Computed values

crystal & method & mean linear expansion coefficient α at 300 K [ppm/K] & mean Gruneisen parameter ⟨γ⟩ (300 K) & heat capacity at constant pressure (300 K) [J/(mol K)] & entropy at 298.15 K [J/(mol K)] & measured \\
\hline
zinc-blende indium(III) antimonide (InSb) & GGA-PBEsol & 5.285 & 0.583 & 48.50 & 88.82 & linear thermal expansion coefficient = 5.37 10⁻⁶/K (295 K), Grüneisen parameter = 0.56 (high-temperature value, thermal expansion), heat capacity = 11.82 cal/(mol K) (298 K), standard entropy = 86.2 J/(mol K) (298.15 K, evaluated compilation) \\